Computed values

rhombohedral NiBr$_2$ [R$\bar{3}$m, no. 166], 2D sheet, N = 2 layers by PET-OMat-S+D3(BJ) (machine-learned potential) => cleavage energy 0.29 J/m²
RbNaSn2O3 [R32] by r²SCAN => density ρ 4.48 g/cm3, E$_{compound}$ − E$_{competing}$ phases 52 meV per atom, cohesive energy 3.97 eV per atom
ε-FeSi [P2$_1$3, no. 198], under 4 GPa pressure by PBEsol => G$_{Hill}$ 160.5 GPa, VRH-averaged elastic modulus E 399.1 GPa, elastic constant C$_{11}$ 453.9 GPa, elastic constant C$_{12}$ 161.7 GPa, elastic constant C$_{44}$ 170.9 GPa, ν$_{VRH}$ 0.243; vs measured: FeSi (P213) at ambient pressure: shear modulus 116.5 GPa (ultrasonic interferometry with synchrotron X-rays), Young's modulus 312 GPa (polycrystal, 273 K, flexural resonance), C11 316.7 GPa (single crystal, 300 K), C12 112.9 GPa (single crystal, 292.8 K, ultrasonic pulse-echo), C44 125.2 GPa (single crystal, 300 K)
monoclinic ScRh$_4$Ir [C2/m, no. 12], wavelength: 633, thickness: 10 by PBEsol, for the best-conducting or the mean polarisation => lowest plasmon excitation energy (polarization-averaged or polarized along the best-conducting direction) 9.47 eV
hexagonal KFeH$_3$ [P6$_3$/mmc, no. 194] by r²SCAN => density ρ 2.49 g/cm3, cohesive energy 2.61 eV per atom, density of states at the Fermi level 0.313 per eV per atom
CaF2-type CoSi$_2$, +0.75% axial strain in the [001] direction by r²SCAN (remark: without LO-TO splitting) => highest phonon wavenumber at q = 0 (without LO–TO splitting) 347 cm-1
AlAs, +0.8% (111) biaxial strain by PBE => directionally averaged hole effective mass (harmonic mean) 0.234 m₀
monoclinic Bi$_5$SbSe$_4$Te$_5$ [Cm, no. 8], -2.4% (001) biaxial strain by PBE+D3(BJ) => directionally averaged hole effective mass (harmonic mean) 0.218 m₀, E$_{strained}$ − E$_{unstrained}$ 8.281 meV per atom, mean in-plane stress (negative in compression) -1.820 GPa
tetragonal TiAg$_2$Al [P4mm, no. 99] by r²SCAN => density of states within about 0.2 eV of the Fermi energy 0.552 states/eV per atom, mean magnitude of the group velocity on the Fermi surface 4.301 10⁵ m/s, G$_{Hill}$ 47.45 GPa, VRH-averaged elastic modulus E 125.0 GPa, elastic constant C$_{11}$ 183.3 GPa, elastic constant C$_{12}$ 68.75 GPa
rhombohedral Ta$_3$C$_2$ [R$\bar{3}$m, no. 166] by r²SCAN => volume per atom 12.7 Å³/atom
AlSi2O5(OH) [P-1] by HSE06 => computed E$_g$ 7.61 eV
rutile-type SiO$_2$ by PBE => volume per atom 8.0 Å³/atom; vs measured: volume 7.75 Å³/atom (diffraction)